DFT results

CuPd3Pt2 (space group #123), uniaxial [100] strain of +0.8% | PET-OMat-S (machine-learned potential) | volume 14.8 Å³/atom
BaCaO6Zr2 (space group #38) | r2SCAN meta-GGA | volume 14.5 Å³/atom
Ag2Cl6CuK (space group #1) | r²SCAN+rVV10 | volume 24.1 Å³/atom
4H-Ag, uniaxial [11-20] strain of +2.4% | HSE06 hybrid DFT | volume 17.8 Å³/atom [experiment: unstrained Ag (P63/mmc): volume 18.04 Å³/atom (diffraction)]
Cu4Ni5Pd3Sn4 (space group #47) | HSE06 hybrid DFT | volume 14.0 Å³/atom
BCrO5V (space group #15) | r2SCAN meta-GGA | volume 9.6 Å³/atom
CaCdCl4 (space group #10) | r²SCAN+rVV10 | volume 26.1 Å³/atom
Ag2GeOTe2 (space group #36) | MACE-MPA-0 (machine-learned potential) | volume 27.8 Å³/atom
Al8Cu4Hf (space group #139) | r2SCAN meta-GGA | volume 14.4 Å³/atom
MnO3Zn (space group #62) | r²SCAN+U | volume 11.2 Å³/atom
Ag2MgSb (space group #139) | r2SCAN meta-GGA | volume 20.0 Å³/atom
CNTi8 (space group #225) | DFT (PBEsol) | volume 14.3 Å³/atom
Cr2Rh3Zn (space group #47) | r2SCAN meta-GGA | volume 13.5 Å³/atom
Ga2Ni3Zr (space group #194) | r2SCAN meta-GGA | volume 13.6 Å³/atom
TaP (space group I41md) | HSE06 hybrid DFT | volume 15.6 Å³/atom
Fe5Ni2PdPt2 (space group #123), under biaxial strain of +1.2% in the (100) plane | DFT (PBEsol) | volume 12.6 Å³/atom
Co4IrTi (space group #216) | DFT (PBEsol) | volume 11.7 Å³/atom
Bi2KO6Sr (space group #121) | r2SCAN meta-GGA | volume 15.0 Å³/atom
Co3IrTe8 (space group #12) | r²SCAN+rVV10 | volume 23.0 Å³/atom
Fe3NiTa2 (space group #166) | HSE06 hybrid DFT (remark: doubtful) | volume 14.1 Å³/atom
Au2Cu4Zn (space group #139) | r2SCAN meta-GGA | volume 14.6 Å³/atom
Ni5GeS2 (space group I4/mmm) | r²SCAN+rVV10 | volume 13.4 Å³/atom
AsHgSb (space group #156) | optB86b-vdW | volume 26.5 Å³/atom
AlFeSi (space group #43) | r2SCAN meta-GGA | volume 12.1 Å³/atom